Calculated properties

CaZnAs₂ (space group P4/nmm) by r2SCAN -> E above hull 61 meV/atom, cohesive energy 3.10 eV/atom, total density of states (TDOS) at EF 0.17 per eV per atom, bare Sommerfeld coefficient 1.60 mJ/(mol K²), mass density 5.07 g/cc
MgMo₄Rh₅ (space group P4/mmm) by r2SCAN -> E above hull 31 meV/atom, cohesive energy 5.37 eV/atom, total density of states (TDOS) at EF 0.53 per eV per atom, bare Sommerfeld coefficient 12.5 mJ/(mol K²), mass density 10.53 g/cc
CsV₅Se₈ (space group C2/m) by r2SCAN -> E above hull 4 meV/atom, cohesive energy 4.24 eV/atom, total density of states (TDOS) at EF 0.22 per eV per atom, bare Sommerfeld coefficient 7.1 mJ/(mol K²), mass density 5.45 g/cc
NiRhO₂ (space group R-3m) by r2SCAN+U -> E above hull 135 meV/atom, total density of states (TDOS) at EF 0.38 per eV per atom, bare Sommerfeld coefficient 3.60 mJ/(mol K²), mass density 7.50 g/cc
Ca2Cu3AgAl4 (space group P-4m2) by r2SCAN -> E above hull 86 meV/atom, cohesive energy 3.57 eV/atom, total density of states (TDOS) at EF 0.48 per eV per atom, bare Sommerfeld coefficient 11.3 mJ/(mol K²), mass density 4.39 g/cc
ZrVSe₄ (space group P2/m), atomically thin sheet, 2 layers by PBEsol+DMFT -> Sommerfeld coefficient 27.768 mJ/(mol K²)
V₄CoRh₄ (space group I4/mmm) by r2SCAN -> E above hull 104 meV/atom, cohesive energy 5.31 eV/atom, total density of states (TDOS) at EF 0.89 per eV per atom, bare Sommerfeld coefficient 18.81 mJ/(mol K²), mass density 9.42 g/cc
Pd₂Pt₃ (space group I4/mmm) by r2SCAN -> E above hull 13 meV/atom, cohesive energy 5.07 eV/atom, total density of states (TDOS) at EF 1.55 per eV per atom, bare Sommerfeld coefficient 18.30 mJ/(mol K²), mass density 17.51 g/cc, formation energy per atom including spin-orbit coupling -0.029 eV/atom
Nb₂Ni₂Pt (space group P4/mbm) by r2SCAN -> E above hull 46 meV/atom, cohesive energy 5.97 eV/atom, total density of states (TDOS) at EF 0.70 per eV per atom, bare Sommerfeld coefficient 8.25 mJ/(mol K²), mass density 11.52 g/cc, formation energy per atom including spin-orbit coupling -0.402 eV/atom
HfZr₅In₆ (space group Immm) by r2SCAN -> E above hull 0.0 meV/atom, cohesive energy 4.51 eV/atom, total density of states (TDOS) at EF 0.59 per eV per atom, bare Sommerfeld coefficient 16.8 mJ/(mol K²), mass density 8.39 g/cc, formation energy per atom including spin-orbit coupling -0.410 eV/atom
Ir (space group R-3m) by r2SCAN -> E above hull 181 meV/atom, cohesive energy 6.94 eV/atom, total density of states (TDOS) at EF 0.82 per eV per atom, bare Sommerfeld coefficient 1.94 mJ/(mol K²), mass density 21.53 g/cc, formation energy per atom including spin-orbit coupling 0.172 eV/atom; vs experiment: Ir (Fm-3m): cohesive energy 665 kJ/mol (enthalpy of atomization), Sommerfeld coefficient 3.14 mJ/(mol K²) (from 1.2 to 20 K, from the heat capacity), density 22.5 g/cm³ (given as specific gravity)
V₂Pd (space group P4/nmm) by PBEsol+DMFT -> Sommerfeld coefficient 8.148 mJ/(mol K²)
Y2MnTe4 (space group Fd-3m) by r2SCAN+rVV10 -> S_vib(50 K) 53.2 J/(mol K), S_vib(100 K) 130.2 J/(mol K), S_vib(200 K) 236.6 J/(mol K), S_vib(298 K) 303.1 J/(mol K), S_vib(600 K) 422.8 J/(mol K), S_vib(1000 K) 511.7 J/(mol K)
ZrNi₈ (space group I4/mmm) by r2SCAN -> E above hull 77 meV/atom, cohesive energy 4.89 eV/atom, total density of states (TDOS) at EF 0.96 per eV per atom, bare Sommerfeld coefficient 20.34 mJ/(mol K²), mass density 8.95 g/cc
Ti₂AlC MAX phase, +3% biaxial strain in the (10-10) plane by PBEsol+DMFT -> Sommerfeld coefficient 3.428 mJ/(mol K²); vs experiment: unstrained Ti2AlC (MAX phase, P63/mmc): Sommerfeld coefficient 4.6 mJ/(mol K²) (low-temperature heat capacity)
HfV₂SSe₅ (space group P3m1) by PBEsol+DMFT -> Sommerfeld coefficient 54.162 mJ/(mol K²)